Calculated properties

compound, symmetry, system, theory, remark, result, experimental value
Bi2Eu2Sr2O, I4/mmm, -, r2SCAN+rVV10, -, zz component of the Sr electric-field-gradient tensor in its principal axis system -0.47 ×10²¹ V/m²; asymmetry parameter of the electric field gradient at Sr 0.00; abs(C_Q) for Sr 3.44 MHz; position of the highest-frequency peak in the strontium NQR spectrum 0.574 MHz; zz component of the Eu electric-field-gradient tensor in its principal axis system -22.3 ×10²¹ V/m²; asymmetry parameter of the electric field gradient at Eu 0.18, -
Fe2Bi2O5, Pna2_1, -, r2SCAN+U+rVV10, -, mass per unit volume 8.06 g cm⁻³; E_compound − E_competing phases 126 meV atom⁻¹, -
3R-RhCuO2, -, T = 600 K, r2SCAN, -, lattice heat conductivity 31 W m⁻¹ K⁻¹; isotopically pure κ_ph 32 W m⁻¹ K⁻¹; κ_L at 100 nm grain size 19 W m⁻¹ K⁻¹; lattice thermal diffusivity 9.6 mm²/s; ρc_v 3.26 MJ/(m³ K); mode-heat-capacity-weighted average anharmonic linewidth as a percentage of frequency 1.4, -
Y3Au3Bi4, I-43d, -, r2SCAN+rVV10 shifted to the HSE06 gap, -, long-wavelength limit of the optical refractive index n_∞ 5.22; high-frequency dielectric constant ε_∞ 27.2; refractive index at 589 nm 4.60; direct-transition absorption onset at α = 1 × 10⁴ cm⁻¹ 1.06 eV; calculated blueshift of the absorption onset from the bandgap 0.31 eV; direct-transition absorption onset at α = 10 × 10⁴ cm⁻¹ 1.18 eV, -
Cs3PrP2O8, P-3m1, -, HSE06, 4f levels left out, calculated bandgap energy 6.30 eV, -
ErLiS2, R-3m, -, G0W0 from r2SCAN, 4f levels left out, minimum direct G0W0 band gap (r2SCAN starting point) 4.75 eV; energy of the minimum direct gap above E_g in r²SCAN-based G₀W₀ 1.15 eV, -
Zn5ScCa4, P4/mmm, -, r2SCAN, -, bare intraband plasma frequency ħω_p 5.03 eV; minimum unscreened ħω_p over polarizations 4.23 eV; lowest-energy plasmon 11.89 eV; Q_LSP (−ε′/ε″) at 633 nm 0.31; solar absorptance of an opaque sample 35 %; visible light transmittance of a 10 nm film 39 %, -
TiY2Li3S6, C2/m, -, HSE06, -, calculated min. direct gap 1.98 eV, -
ordered Hf0.5Ti0.5Ru, Fm-3m, -, r2SCAN, -, shear modulus 108 GPa; Young's modulus 277 GPa, -
Ni7Ti3, C2/m, -, r2SCAN, -, ε_1 at 633 nm 12; absorptive part ε_2 of the complex permittivity for 633 nm light 36, -
GaAg3Ba2Ge4, P-4m2, -, r2SCAN, -, average Bader charge of Ba 1.27 e; average Bader charge of Ag -0.37 e; average Bader charge of Ga 0.09 e; average Bader charge of Ge -0.38 e, -
GaCsTe2, I4/mcm, -, HSE06, -, calculated bandgap energy 1.70 eV, -
MgNaP, P4/nmm, -, r2SCAN, -, energy above hull (E_hull) 0.0 meV atom⁻¹; E_coh per atom 2.83 eV/atom; mass per unit volume 2.00 g cm⁻³, -
CoSb2O4, P42/m, at 600 K, r2SCAN+U, -, frequency ω at which the normalized cumulative κ_L reaches 50% 44 cm⁻¹; frequency ω at which the normalized cumulative κ_L reaches 90% 276 cm⁻¹, -
XeNO3F, P2_1/c, -, r2SCAN+rVV10, -, incompressibility 16 GPa, -
Ca5Sb2Te2, Cmce, (100) surface, r2SCAN+rVV10, -, surface energy per unit area 0.63 J/m², -
ZrCuGeP, P4/nmm, -, r2SCAN, -, zz component of the P electric-field-gradient tensor in its principal axis system 3.17 ×10²¹ V/m²; asymmetry parameter of the electric field gradient at P 0.00, -
Ni6LaNaO8, R-3, -, PBE+U, -, magnetic moment per atom 0.00 μ_B/atom, -
NaCsTe, P4/nmm, "tellurium interstitial (Te_i), under the most favorable growth conditions for the defect", r2SCAN+rVV10 with HSE06 band edges, further charges may be stable, "formation energy (charge 0, Fermi level at VBM) 1.14 eV; formation energy (charge -1, Fermi level at VBM) 3.45 eV; formation energy (charge -2, Fermi level at VBM) 5.66 eV", -
SnNi2Hf2, Cmmm, -, r2SCAN, -, calculated bandgap energy 0.00 eV, -
MnMoNb2, Fm-3m, -, r2SCAN, -, "ε″ (interband, 0.5 eV) 65; ε″ (interband, 0.75 eV) 54; ε″ (interband, 1 eV) 42; ε″ (interband, 1.25 eV) 38; ε″ (interband, 1.5 eV) 32; ε″ (interband, 2 eV) 29", -
CdPb5Se3S3, P4/mmm, -, rev-vdW-DF2, -, calculated E_g^dir 0.318 eV, -
InBiBa2S5, Cmc2_1, "magnesium-for-indium substitution (Mg_In), under the most favorable growth conditions for the defect", r2SCAN+rVV10 with HSE06 band edges, further charges may be stable, "formation energy (charge +1, Fermi level at VBM) 0.07 eV; formation energy (charge -1, Fermi level at VBM) 1.05 eV", -
ZnBeSi2N4, I-4, O on N's site, r2SCAN with HSE06 band edges, further charges may be stable, (+1/-1) transition level above the valence band 4.70 eV; (+1/-1) transition level below the conduction band 0.09 eV, -
LiMg2InTe4, I-42m, -, r2SCAN+rVV10, -, formation energy -0.88 eV/atom, -
Hg3SiS2F6, P-3m1, -, r2SCAN+rVV10, -, asymmetry parameter of the electric field gradient at Si 0.00; zz component of the S electric-field-gradient tensor in its principal axis system -5.79 ×10²¹ V/m²; asymmetry parameter of the electric field gradient at S 0.00; abs(C_Q) for S 9.71 MHz; position of the highest-frequency peak in the sulfur NQR spectrum 4.86 MHz, -
CrCl3·6H2O, C2/c, -, HSE06, -, largest sphere-integrated Cr moment magnitude 2.49 μB, -
P-6m2 LiPd(10-10) on Pnma PtSi(101), -, -, r2SCAN+rVV10, -, work of interfacial separation 3.33 J/m²; shortest film–substrate distance 2.29 Å; contact potential difference Φ(film) − Φ(substrate) -0.54 eV, -
Tl4Y3NpSe8, R-3m, -, r2SCAN+rVV10, -, 6s-projected electron count per Tl site in the occupied bands 1.9; occupied Tl 6s band center relative to the valence band maximum -5.07 eV; 6p-projected electron count per Tl site in the occupied bands 0.9; 4d-projected electron count per Y site in the occupied bands 1.8; 6d-projected electron count per Np site in the occupied bands 2.0; 5f-projected electron count per Np site in the occupied bands 4.2, -
α-Ga2O3, -, strained +6.75% in shear between [11-20] and [1-100], mTASK, -, optical transition energy (median) 12.48 eV, -
TaAgO3, R-3c, -, HSE06, -, volume per atom 12.2 Å3/atom, TaAgO3 (R3c): volume = 12.10 Å³/atom (diffraction)
Al4Pd3La2Ge, P-4m2, -, r2SCAN, -, maximum ρλ over the transport axes 46.2 ×10⁻¹⁶ Ω m², -